{"compound": "Ni8RhSe8", "space_group": "#225", "method": "r²SCAN", "calculated band gap [eV]": 0.00}
{"compound": "KPaGeO5", "space_group": "#15", "method": "r²SCAN", "energy above hull [meV/atom]": 14, "cohesive energy [eV/atom]": 5.96, "density [g/cm³]": 5.39, "formation energy with spin-orbit coupling [eV/atom]": -2.814}
{"compound": "Ta4V3Rh", "space_group": "#123", "method": "r²SCAN", "plasma frequency [eV]": 4.62, "rms Fermi velocity [×10⁵ m/s]": 3.80, "resistivity times mean free path [×10⁻¹⁶ Ω m²]": 9.34, "lowest plasma frequency [eV]": 3.51, "highest plasma frequency [eV]": 5.09, "resistivity times mean free path along best axis [×10⁻¹⁶ Ω m²]": 7.60}
{"compound": "Mg6Ni2Ga", "space_group": "Immm", "method": "r²SCAN", "plasma frequency [eV]": 4.16, "rms Fermi velocity [×10⁵ m/s]": 5.23, "resistivity times mean free path [×10⁻¹⁶ Ω m²]": 16.2, "lowest plasma frequency [eV]": 3.71, "highest plasma frequency [eV]": 4.47, "resistivity times mean free path along best axis [×10⁻¹⁶ Ω m²]": 14.4}
{"compound": "ZrZn2Si", "space_group": "#123", "method": "r²SCAN", "plasma frequency [eV]": 5.92, "rms Fermi velocity [×10⁵ m/s]": 9.50, "resistivity times mean free path [×10⁻¹⁶ Ω m²]": 14.1, "lowest plasma frequency [eV]": 5.29, "highest plasma frequency [eV]": 6.21, "resistivity times mean free path along best axis [×10⁻¹⁶ Ω m²]": 12.9}
{"compound": "CeOCl (cerium(III) oxychloride)", "space_group": "#129", "system": "absolute temperature 300 K", "method": "r2SCAN+U", "lattice thermal conductivity (a) [W/(m K)]": 6.7, "lattice thermal conductivity (b) [W/(m K)]": 6.7, "lattice thermal conductivity (c) [W/(m K)]": 2.1}
{"compound": "C9H9BrCuN5", "space_group": "#2", "method": "r2SCAN+rVV10", "field gradient Vzz (Cu) [×10²¹ V/m²]": -4.54, "field gradient's asymmetry (Cu)": 0.93, "quadrupole coupling size (Cu) [MHz]": 24.2, "highest NQR line (Cu) [MHz]": 13.7, "field gradient Vzz (Br) [×10²¹ V/m²]": 19.1, "field gradient's asymmetry (Br)": 0.19}
{"compound": "SnO(SO4)", "space_group": "#15", "method": "r²SCAN", "elastic constant (C11) [GPa]": 96.5, "elastic constant (C12) [GPa]": 52.7, "elastic constant (C13) [GPa]": 46.0, "elastic constant (C22) [GPa]": 88.9, "elastic constant (C23) [GPa]": 34.6, "elastic constant (C33) [GPa]": 177}
{"compound": "wurtzite gallium monoarsenide", "system": "biaxially strained by -3% in the (11-20) plane", "method": "PBEsol", "volume [Å³/atom]": 21.8, "observed": "unstrained GaAs (F-43m): volume = 22.59 Å³/atom (diffraction)"}
{"compound": "Ta2VCrCo2", "space_group": "#12", "method": "PET-OMat-S (machine-learned potential)", "bulk modulus [GPa]": 204}
{"compound": "Ba2SrZn", "space_group": "#123", "method": "HSE06", "calculated band gap [eV]": 0.00}
{"compound": "Au3AgZn4", "space_group": "#166", "method": "BLYP", "remark": "doubtful: it includes the strain energy of another functional's geometry", "formation energy [eV/atom]": -0.07}
{"compound": "Cu6WSiS8", "space_group": "#186", "method": "r²SCAN", "bulk over shear modulus": 2.39, "longitudinal sound speed [km/s]": 4.71, "transverse sound speed [km/s]": 2.44, "mean sound speed [km/s]": 2.74, "Debye temperature [K]": 308, "minimum lattice thermal conductivity [W/(m K)]": 0.76}
{"compound": "ScInS3", "space_group": "#11", "method": "r2SCAN+rVV10", "volume [Å³/atom]": 24.5}
{"compound": "Ag2P2O5F2", "space_group": "C2/c", "method": "r2SCAN+rVV10", "gap slope with pressure [meV/GPa]": 30.3, "calculated gap slope with log volume [eV]": -1.10, "calculated least direct gap slope with log volume [eV]": -1.10, "hydrostatic bulk modulus [GPa]": 36.2}
{"compound": "Gd2Mo4O15", "space_group": "#2", "method": "r²SCAN", "Curie Weiss temperature [K]": -0.96}